{"compound": "cubic PtCo4Zr", "space_group": "F-43m", "method": "r²SCAN", "total magnetic moment per atom [μB/atom]": 1.12}
{"compound": "Y2SnSe", "space_group": "I41/amd", "method": "r2SCAN+rVV10", "total magnetic moment per atom [μB/atom]": 0.00}
{"compound": "orthorhombic VCs2Se3", "space_group": "Cmcm", "method": "r2SCAN+rVV10", "total magnetic moment per atom [μB/atom]": 0.17}
{"compound": "BaSrCu2O4", "space_group": "Amm2", "method": "r2SCAN+U", "total magnetic moment per atom [μB/atom]": 0.00}
{"compound": "rhombohedral VCaO3", "space_group": "R-3c", "method": "r²SCAN", "total magnetic moment per atom [μB/atom]": 0.20}
{"compound": "triclinic Ge8H24N6NiO4", "space_group": "P-1", "method": "rVV10", "total magnetic moment per atom [μB/atom]": 0.05}
{"compound": "hexagonal Pt3Pd2La", "space_group": "P6/mmm", "method": "DFT-LDA", "total magnetic moment per atom [μB/atom]": 0.00}
{"compound": "Gd3SbO7", "space_group": "Cmcm", "method": "r²SCAN", "total magnetic moment per atom [μB/atom]": 0.00}
{"compound": "Ca4Ir2Co2AlGa", "space_group": "C2", "method": "optPBE-vdW", "total magnetic moment per atom [μB/atom]": 0.15}
{"compound": "orthorhombic Ni3Sc2Ge4", "space_group": "Cmce", "method": "r²SCAN", "total magnetic moment per atom [μB/atom]": 0.00}
{"compound": "Li2ZnSnS4", "space_group": "I-4", "method": "r2SCAN+rVV10", "total magnetic moment per atom [μB/atom]": 0.00}
{"compound": "tetragonal Ni9CrSb2", "space_group": "P4/mmm", "method": "r²SCAN", "total magnetic moment per atom [μB/atom]": 0.29}
{"compound": "tetragonal GaFeCo2", "space_group": "P4/mmm", "method": "r²SCAN", "total magnetic moment per atom [μB/atom]": 1.28, "measured": "GaFeCo2 (Fm-3m): saturation moment per atom 1.26 μB"}
{"compound": "tetragonal Pd7Fe", "space_group": "I4/mmm", "method": "r²SCAN", "total magnetic moment per atom [μB/atom]": 0.72}
{"compound": "tetragonal CdBeSi2As4", "space_group": "I-4", "method": "HSE", "total magnetic moment per atom [μB/atom]": 0.00}
{"compound": "hexagonal Ti12AgB6O6N6", "space_group": "P-62m", "method": "r²SCAN", "total magnetic moment per atom [μB/atom]": 0.00}